DFT results

Crystal, Symmetry, System, Functional, Remark, Top optical phonon [cm⁻¹], observed
tetragonal ZrO₂, -, "biaxial ε∥ = +2%, (001) plane", PBEsol, without LO-TO splitting, 629, "unstrained ZrO2 (tetragonal, P42/nmc): highest zone-centre phonon 648 cm⁻¹ (powder, Raman spectroscopy)"
YAgS2, P21/c, -, r²SCAN, without LO-TO splitting, 329, -
CsSnF3, R3m, -, r²SCAN, without LO-TO splitting, 374, -
CdZnS2, R3m, -, PBEsol, without LO-TO splitting, 324, -
InNaSe₂, "R3̄m, #166", -, PBEsol, without LO-TO splitting, 201, -
WZrGe₂, "P6̄m2, #187", -, PET-OMat-S (machine-learned potential), without LO-TO splitting, 257, -
Ru₂Nb₄CN, "P3̄m1, #164", -, PBEsol, without LO-TO splitting, 649, -
Al₅Ni, "P4/mmm, #123", -, SevenNet-l3i5 (machine-learned potential), without LO-TO splitting, 328, -
HfNbN2, P-6m2, -, r²SCAN, without LO-TO splitting, 597, -
layered CoLiO₂, -, -, RPBE, without LO-TO splitting, 558, "highest zone-centre phonon 595 cm⁻¹ (rhombohedral layered, Raman spectroscopy)"
MoWC, "P3m1, #156", -, r²SCAN, without LO-TO splitting, 613, -
NbTiHfN₃, "I4mm, #107", -, MACE-MPA-0 (machine-learned potential), without LO-TO splitting, 564, -
2H-ScCuO₂, "P6₃/mmc, #194", -, PBEsol, without LO-TO splitting, 740, -
LiV2ReO9, P3m1, -, r²SCAN, without LO-TO splitting, 1086, -
TaPd2, Immm, -, PBEsol, without LO-TO splitting, 208, -
Sr2ScSbO6, Fm-3m, -, r²SCAN, without LO-TO splitting, 824, -
α-Sc, -, "ε_[0001] = -4.5%, uniaxial", PET-OMAD-S (machine-learned potential), without LO-TO splitting, 223, unstrained Sc (P63/mmc): highest zone-centre phonon 230.5 cm⁻¹ (inelastic neutron scattering)
NaCl-type ScS, -, -, MACE-MPA-0 (machine-learned potential), without LO-TO splitting, 283, -
zinc blende BeTe, -, -, PBEsol, without LO-TO splitting, 472, "BeTe (F-43m): highest zone-centre phonon 461 cm⁻¹ (film, Raman scattering)"
HgCaO₂, "R3̄m, #166", -, PBEsol, without LO-TO splitting, 658, -
Heusler TaRu2Ga, Fm-3m, -, PBEsol, without LO-TO splitting, 245, -
fluorite-type Al₂Au, -, -, PET-OMAD-S (machine-learned potential), without LO-TO splitting, 260, -
NaCu2TaSe4, P-42m, -, r2SCAN+rVV10, without LO-TO splitting, 300, -
Ca4Si9O19F6, P2, -, r²SCAN, without LO-TO splitting, 1247, -
Al₅Mo, "P6₃22, #182", -, PET-OMAD-S (machine-learned potential), without LO-TO splitting, 392, -
LiSbO2, C2/c, -, r²SCAN, without LO-TO splitting, 650, -
Al₃P₂N, "P3m1, #156", -, LDA, without LO-TO splitting, 683, -
Mg₂SrSb₂, "P3̄m1, #164", "biaxial ε∥ = -1%, (0001) plane", PBEsol, without LO-TO splitting, 241, -
MoO₃-II, "P2₁/m, #11", -, r²SCAN, without LO-TO splitting, 1052, "MoO3 (orthorhombic alpha, Pnma): highest zone-centre phonon 994 cm⁻¹ (powder, micro-Raman)"
NaLi3(SO4)2, P-3, -, r²SCAN, without LO-TO splitting, 1204, -
ordered In₀.₇₅Ga₀.₂₅P, "Cm, #8", -, PET-OMat-S (machine-learned potential), without LO-TO splitting, 338, -
HfSiC₂, "R3m, #160", -, PBEsol, without LO-TO splitting, 780, -